{"compound": "orthorhombic CaNiZn2", "space_group": "Cmcm, #63", "method": "DFT-r2SCAN", "hyperbolic window width ΔE [eV]": 0.00, "chroma in the L*a*b* color space": 4, "lightness index L*": 82, "redness (a*)": 1, "b* value": 4, "minimum plasma energy over polarizations [eV]": 3.05}
{"compound": "tetragonal LiBiF4", "space_group": "I4_1/a, #88", "method": "DFT-r2SCAN", "relative Bi(s) contribution to the VB-edge states [%]": 26}
{"compound": "cubic Mn2NbSn", "space_group": "Fm-3m, #225", "system": "double counting: fixed, kelvin: 600", "method": "PBEsol+DMFT at 600 K with a fixed double counting, paramagnetic", "Eg (DMFT, paramagnetic) [eV]": 0.0, "ratio of the DMFT effective mass to the band mass": 4.4, "Sommerfeld coefficient γ per formula unit from DMFT [mJ/(mol K²)]": 70.5, "DMFT long-time local moment along one axis in the paramagnetic state, maximum over sites [μ_B]": 2.2, "maximum DMFT instantaneous local moment √⟨m_z²⟩ [μ_B]": 2.82}
{"compound": "tetragonal NaAlSi", "space_group": "P4/nmm, #129", "measured": "resistivity 1660 μΩ cm (tetragonal anti-PbFCl type, in the basal plane, 300 K, electrical transport), resistivity 19700 μΩ cm (tetragonal anti-PbFCl type, along c, 300 K, electrical transport)", "method": "DFT-PBEsol", "remark": "doubtful", "e-ph resistivity at 300 K (I ∥ ab) [μΩ cm]": 63.57, "c-axis resistivity due to electron-phonon scattering at 300 K [μΩ cm]": 1962, "EPC constant λ": 0.313, "electronic MFP λe (T = 300 K) [nm]": 7.171}
{"compound": "monoclinic Tl2LaI5", "space_group": "P2_1/m, #11", "method": "r²SCAN+rVV10", "electron density-of-states effective mass [m_e]": 4.66, "electron effective mass in the lightest direction [m_e]": 4.00, "splitting between the lowest and next conduction bands at the conduction band minimum [eV]": 0.15, "density of states effective mass of holes mdh [m_e]": 1.62, "mh* along the lightest direction [m_e]": 0.33, "energy separation to the next band at the valence band maximum [eV]": 0.20}
{"compound": "murashkoite (iron(III) phosphide)", "system": "tellurium on the phosphorus site, (001)-oriented, in-plane biaxial strain of +4.5%, 1 of 16 sites doped", "method": "r²SCAN+rVV10", "remark": "doubtful: it includes the strain energy of another functional's geometry", "substitution energy E_sub [eV]": 2.47}
{"compound": "1T-hafnium(IV) sulfide", "system": "-3% equibiaxial strain in (0001)", "method": "MACE-MPA-0+D3(BJ) (machine-learned potential)", "cell volume per atom [A^3/atom]": 20.6}
{"compound": "rhombohedral CsBrCl2 (cesium bromodichloride)", "space_group": "R-3m, #166", "method": "r²SCAN+rVV10", "calculated density [g/cc]": 3.70, "formation energy ΔEcp relative to the most competing phases [meV/atom]": -68, "atomisation energy per atom [eV/atom]": 2.56}
{"compound": "KMgI3", "space_group": "P63/mmc", "system": "temperature: 300", "method": "PET-OMAD, anharmonic (SCPH), static frequency at 300 K (on a structure that the potential relaxed and DFT didn't)", "static-limit frequency of the softest q = 0 optical phonon at 300 K from SCPH with a machine-learned force field [cm^-1]": -14}
{"compound": "YSc2AlN4", "space_group": "P2/m", "system": "Sr substituting for Y, 1 in 4", "method": "MACE-MPA-0 (machine-learned potential)", "substitution energy E_sub [eV]": 3.42}
{"compound": "GaSe, doped with 10^17.8 cm⁻³ Be, grown at 900 °C with anion share 1", "method": "HSE06 defect energies in mass action", "log₁₀(solubility/cm⁻³)": 17.69, "supersaturation Δμ [eV]": 0.0409}
{"compound": "quaternary Heusler MnCoNiSn", "method": "DFT-r2SCAN", "computed bandgap energy [eV]": 0.00}
{"compound": "cubic Be2C (diberyllium carbide)", "space_group": "Fm-3m, #225", "system": "+1.6% [111] uniaxial strain", "measured": "unstrained Be2C (Fm-3m): volume 6.77 Å³/atom (diffraction)", "method": "rSCAN", "cell volume per atom [A^3/atom]": 6.8}
{"compound": "tetragonal Rb2PtCl4 (rubidium tetrachloroplatinate(II))", "space_group": "P4/mmm, #123", "system": "compare: mixture", "method": "PBE against the same mixture", "PBE energy relative to the mixture of competing phases [meV/atom]": -22}
{"compound": "triclinic Ba2LaReO6", "space_group": "P-1, #2", "method": "DFT-r2SCAN", "largest local moment [μ_B]": 0.85, "magnetic polarization J [T]": 0.00, "magnitude of the spin polarisation of the Fermi-level density of states [%]": 0.0, "energy of the lowest non-ferromagnetic order relative to the ferromagnetic state [meV per magnetic atom]": -24}
{"compound": "monoclinic HfZrTi2O8", "space_group": "P2, #3", "method": "DFT-PBE", "cell volume per atom [A^3/atom]": 13.0}
{"compound": "tetragonal TiTaCu2", "space_group": "P4/mmm, #123", "system": "constrained to the TiTaRu2 lattice", "method": "WC", "D(E) averaged from about 0.2 eV below to about 0.2 eV above EF [states/eV per atom]": 1.058, "mean magnitude of the group velocity on the Fermi surface [10⁵ m/s]": 1.994, "electron spin polarization in an energy window around EF [%]": -3.37, "largest on-site spin moment [μ_B]": 0.250}
{"compound": "rhombohedral B2PSb", "space_group": "R3m, #160", "system": "+1.5% [0001] uniaxial strain", "method": "DFT-PBEsol", "C33 [GPa]": 301.4, "C44 [GPa]": 94.81, "energy relative to the unstrained structure [meV/atom]": 3.073, "uniaxial tensile stress (negative in compression) [GPa]": 4.486, "VRH Poisson's ratio": 0.160, "polycrystalline longitudinal sound velocity [km/s]": 7.375}
{"compound": "tetragonal Li2Cu", "space_group": "I4/mmm, #139", "method": "DFT-r2SCAN", "calculated density [g/cc]": 2.95, "atomisation energy per atom [eV/atom]": 2.30, "DOS(EF) [per eV per atom]": 0.36}
{"compound": "rhombohedral Ca2BN2(N3)", "space_group": "R-3m, #166", "method": "DFT-r2SCAN", "computed bandgap energy [eV]": 3.01}
{"compound": "triclinic Tl3POS3", "space_group": "P-1, #2", "method": "DFT-r2SCAN", "cell volume per atom [A^3/atom]": 25.9}
{"compound": "monoclinic K2ZrS2F2", "space_group": "C2/m, #12", "method": "the Bethe-Salpeter equation (on r²SCAN's bands)", "BSE binding energy of the lowest singlet exciton [eV]": 0.877, "energy separation from S1 to the first bright excitonic state [meV]": 0.000, "energy difference ΔE between the first non-dark singlet state and the lowest singlet state [meV]": 0.000, "first bright exciton's total oscillator strength [per nm³]": 1.71, "polarization-maximized oscillator strength of the lowest bright excitonic transition [per nm³]": 5.1, "singlet–triplet energy gap ΔEST [meV]": 132.8}
{"compound": "FeF4", "space_group": "I4/mmm", "method": "r²SCAN+U", "calculated density [g/cc]": 3.57}
{"compound": "orthorhombic VI2Br", "space_group": "Cmcm, #63", "method": "r²SCAN+rVV10", "largest local moment [μ_B]": 1.88, "magnetic polarization J [T]": 0.18, "magnitude of the spin polarisation of the Fermi-level density of states [%]": 100, "energy of the lowest non-ferromagnetic order relative to the ferromagnetic state [meV per magnetic atom]": 6}